Compound; Symmetry; System; Theory; Computed band gap [eV]; measured
wurtzite BeSe; P6_3mc; -; DD-RSH-CAM with spin-orbit coupling; 4.41; BeSe (F-43m): band gap = 4.2 eV
Li3SbO4; P2/c; -; DD-r2SCANH with spin-orbit coupling; 6.85; -
C2H3KS3; P21/c; -; HSE06; 3.28; -
cubic V3Si; -; +0.8% [111] uniaxial strain; HSE06; 0.00; unstrained V3Si (Pm-3n): band gap = 0 eV (a metal, no gap)